formula; symmetry; system; experimental value; theory; remark; highest zone-center phonon [cm-1]
VPd; Pmma; -0.75% uniaxial strain along [100]; -; PBEsol; without LO-TO splitting; 251
Ca3B2O6; Pnnm, #58; -; -; r2SCAN; without LO-TO splitting; 1278
Tl2Mg(SeO4)2·6H2O; P21/c, #14; -; -; r2SCAN; without LO-TO splitting; 3491
potarite (PdHg); P4/mmm; +4.5% shear strain between [100] and [001]; -; MACE-MPA-0 (machine-learned potential); without LO-TO splitting; 149
2H-Au; -; uniaxially strained by -1% along [11-20]; -; HSE12s; "doubtful: the k-mesh, or the interpolation on it, may be too coarse; without LO-TO splitting"; 141
BaMgB2O5; C2; -0.5% biaxial strain in the (100) plane; -; r2SCAN; without LO-TO splitting; 1380
CuPt2Ir; Pmmm, #47; -; -; PBEsol; without LO-TO splitting; 206
CdZnSeTe; P3m1; -4.5% biaxial strain in the (0001) plane, other dimensions held; -; HSE06; without LO-TO splitting; 245
SnSr4As; Cmcm, #63; -; -; r2SCAN; without LO-TO splitting; 162
ZrH2P2O6; P-3m1, #164; -; -; r2SCAN+rVV10; "has imaginary modes; without LO-TO splitting"; 2529
cubic K2SnBr6; Fm-3m; -; -; r2SCAN+rVV10; "has imaginary modes; without LO-TO splitting"; 221
Sr4CaO5; I4/m; -; -; rigid-ion Morse (force field); without LO-TO splitting; 436
AlB4P3As2; R3m, #160; at 6 GPa; -; PBEsol; without LO-TO splitting; 790
Zn2Sn2Sb3As; C2; -; -; r2SCAN+rVV10; without LO-TO splitting; 228
Na3AgAu2Se3; C2/m; -; -; r2SCANh; without LO-TO splitting; 242
A15 GaV3; -; +1.5% isotropic strain within the (001) plane; -; PBEsol; without LO-TO splitting; 268
Ga2CoIr2FeHf2; P-4m2, #115; -; -; MACE-MPA-0 (machine-learned potential); without LO-TO splitting; 201
Al2ZnCu2Se5; Cm, #8; -; -; MACE-MPA-0 (machine-learned potential); without LO-TO splitting; 371
WRbCsS4; P21/m, #11; -; -; r2SCAN+rVV10; without LO-TO splitting; 489
PbHfSe3Te; P3m1, #156; +1.6% isotropic strain within the (0001) plane; -; rVV10; without LO-TO splitting; 175
NbLaO4; P2/c, #13; -; NbLaO4 (C2/c): highest zone-centre phonon 803 cm⁻¹ (at room temperature, by Raman spectroscopy, on a polycrystal); r2SCAN; without LO-TO splitting; 788
CaRa3O4; Cmmm, #65; -; -; PET-MAD-S 1.6+D3(BJ) (machine-learned potential); without LO-TO splitting; 381
ordered Ga0.5Al0.5P0.75Sb0.25; C2, #5; -; -; GFN1-xTB (tight binding); without LO-TO splitting; 404
Li2SiO3; Cmc21, #36; uniaxial ε_[010] = +3.6%, ε⊥ = 0; -; PBEsol; without LO-TO splitting; 995